Simulation summary

Cs2Nb3O5Cl7 [C2/c], at 300 K | r2SCAN+rVV10 | lattice thermal conductivity (a) 0.52 W/(m K) | lattice thermal conductivity (b) 0.84 W/(m K) | lattice thermal conductivity (c) 0.96 W/(m K)
Y2RhPt [P4/mmm] | DFT-r2SCAN | formation energy -1.08 eV per atom
Rh(111) on LaInO3(010) (orthorhombic perovskite structure) | r2SCAN+rVV10 | spacing 1.75 Å
URuSb2 [P4/nmm] | DFT-r2SCAN | band centre from the Fermi level (filled shells, Sb 5s) -9.71 eV | electrons per atom (filled shells, Sb 5p) 3.2 | band centre from the Fermi level (filled shells, Sb 5p) -3.39 eV
ordered Mg0.2Zn0.8S [I-4], temperature: 300 | r2SCAN+rVV10 | lattice thermal conductivity in its best direction at 300 K by the Boltzmann equation in r2SCAN 21.27 W/(m K) | mean lattice thermal conductivity with one isotope of each element at 300 K by the Boltzmann equation in r2SCAN 21.89 W/(m K) | share of the heat-carrying phonons' scattering that is by four-phonon collisions at 300 K by the Boltzmann equation in r2SCAN 13.2 % | free path beyond which half of the heat is carried at 300 K by the Boltzmann equation in r2SCAN 304.3 nm | lattice thermal conductivity along a at 300 K by the Boltzmann equation in r2SCAN 21.27 W/(m K) | lattice thermal conductivity along b at 300 K by the Boltzmann equation in r2SCAN 21.27 W/(m K)
Mg8Pt2Au [C2/m] | DFT-r2SCAN | interband ε2 (0.5 eV) 75 | interband ε2 (0.75 eV) 49 | interband ε2 (1 eV) 32 | interband ε2 (1.25 eV) 29 | interband ε2 (1.5 eV) 21 | interband ε2 (2 eV) 15
LiCoMnO4 [Imma] | r2SCAN+U | field gradient Vzz (Li) -0.035 ×10²¹ V/m² | field gradient's asymmetry (Li) 0.30 | quadrupole coupling size (Li) 0.034 MHz | highest NQR line (Li) 0.017 MHz | field gradient Vzz (Co) 1.93 ×10²¹ V/m² | field gradient's asymmetry (Co) 0.07
Co2Pt2PdMn2Ni [C2/m] | DFT-PBEsol | volume 12.7 Å³ per atom
HoTmAg2Te4 [Cmm2] | r2SCAN+rVV10 shifted to the HSE06 gap | refractive index at long wavelengths 3.09 | electronic permittivity 9.52 | refractive index at 589 nm 3.74 | birefringence at long wavelengths 0.088 | birefringence at 589 nm 0.066 | onset of direct absorption at 1 per μm 1.93 eV
SmCuP2 [I4/mmm], electrons | r2SCAN + SOC (remark: The undoped crystal's own electrons and holes change the coefficient by 10 μV/K or more up to 10²¹ per cm³ at 300 K, up to 10²¹ at 600 K and up to 10²¹ at 900 K, and the second set's often at heavier doping and lower temperature too. Those values, of which some even have their sign reversed, hang on the overlap, and on giving electrons and holes the same relaxation time. r2SCAN can close a real gap. In the DFT code and without spin-orbit coupling, HSE06 gives these bands no gap) | Seebeck coefficient at 600 K (doping 1e+18 per cm³) -5 μV/K | Seebeck coefficient at 600 K (doping 1e+19 per cm³) -5 μV/K | Seebeck coefficient at 600 K (doping 1e+20 per cm³) -4 μV/K | Seebeck coefficient at 600 K (doping 1e+21 per cm³) 2 μV/K
Na2NbI6 [R-3] | DFT-HSE06 | theoretical least direct gap 1.14 eV
HfTi2PdN [P4/mmm] | DFT-r2SCAN | field gradient Vzz (Hf) -25.6 ×10²¹ V/m² | field gradient's asymmetry (Hf) 0.00 | quadrupole coupling size (Hf) 2090 MHz | highest NQR line (Hf) 448 MHz | field gradient Vzz (Ti) -8.73 ×10²¹ V/m² | field gradient's asymmetry (Ti) 0.06
Ti3Au [P4/mmm] | DFT-r2SCAN | density 8.305 g/cm³ | mean distance to the nearest neighbour 2.857 Å | lattice constant a 2.957 Å | lattice constant c 7.789 Å | mean distance from the Ti site to its 14 nearest neighbours 3.034 Å
BeC4O4·4H2O [Cmcm] | r2SCAN+rVV10 | electrons per atom (filled shells, H 1s) 0.4 | band centre from the valence band top (filled shells, H 1s) -7.24 eV | electrons per atom (filled shells, C 2p) 2.3 | band centre from the valence band top (filled shells, C 2p) -4.47 eV | electrons per atom (filled shells, O 2p) 4.9 | band centre from the valence band top (filled shells, O 2p) -3.51 eV
Zn4P6N12S [I-43m], Mn_{Zn} | r2SCAN with HSE06 band edges | emission width at 300 K (electron capture at charge +1) 0.51 eV
La2OSe2 [Pnma], at 300 K | r2SCAN+rVV10 | median speed (heat carriers along the best direction) 1.6 km/s | median lifetime (heat carriers along the best direction) 8.2 ps
SrZnGa [P-6m2] | DFT-r2SCAN (remark: metallic, and in good metals electrons carry most of the heat) | bulk over shear modulus 1.74 | longitudinal sound speed 3.73 km/s | transverse sound speed 2.12 km/s | mean sound speed 2.36 km/s | Debye temperature 241 K | minimum lattice thermal conductivity 0.52 W/(m K)
CrRh3O6 [R3] | a search for other structures (r2SCAN, from learned potentials' guesses) | height above the crystal of the lowest other structure that a search finds 2 meV per atom
NiRhIrPt [P4mm] | r2SCAN + SOC | orbital moments (spins along c, Rh) 0.002 μB
TiNbSn [P63/mmc] | DFT-r2SCAN | volume 18.4 Å³ per atom
La3PdCu3 [Imm2] | DFT-r2SCAN | electrons per atom (filled shells, La 5d) 2.2 | band centre from the Fermi level (filled shells, La 5d) -1.88 eV | electrons per atom (filled shells, La 4f) 0.1 | band centre from the Fermi level (filled shells, La 4f) -1.79 eV | electrons per atom (filled shells, Pd 4d) 9.3 | band centre from the Fermi level (filled shells, Pd 4d) -3.42 eV
ordered Ba1.5Sr1.5Zn2 [Amm2] | DFT-r2SCAN | density 4.11 g/cm³
LiVOsSi [F-43m] | DFT-r2SCAN | electron effective mass 0.54 electron masses
CsLiCeCl6 [P-31c] | r2SCAN+rVV10 | theoretical band gap 1.94 eV
Ca2Al2Se5 [P-3m1] | HSE12s | theoretical smallest direct gap 1.762 eV
L10 FePt, external pressure of 2 GPa | PET-OMat-S (machine-learned potential) | volume 12.9 Å³ per atom; vs experimental value: FePt (P4/mmm) at ambient pressure: volume = 13.70 Å³/atom (diffraction)
ScCoAl3 [Pnma] | DFT-r2SCAN | interband ε2 (3 eV) 15 | interband ε2 (5 eV) 11
Rb3Ce2PuTe6 [C2/m] | r2SCAN+rVV10 | electrons per atom (filled shells, Pu 5f) 5.3 | band centre from the valence band top (filled shells, Pu 5f) -1.05 eV | electrons per atom (filled shells, Te 5s) 1.7 | band centre from the valence band top (filled shells, Te 5s) -10.41 eV | electrons per atom (filled shells, Te 5p) 4.7 | band centre from the valence band top (filled shells, Te 5p) -2.05 eV
Na10Be4Si4O17 [P-43m] | DFT-r2SCAN | electron Frohlich coupling 3.26 | electron polaron binding 185 meV | electron polaron mass 0.97 m_e | hole Frohlich coupling 7.68 | mean longitudinal polar phonon 54 meV
Ni2RhB [Cmcm] | DFT-r2SCAN | log moment slope with log volume 2.02 | hydrostatic bulk modulus 250 GPa
NbCo5 [P-62m] | optB88-vdW | magnetic moment 0.65 μB per atom
Zr3N4(11-20) [R-3m], 5.1 Å thin film | DFT-PBEsol | surface energy 2.36 J/m²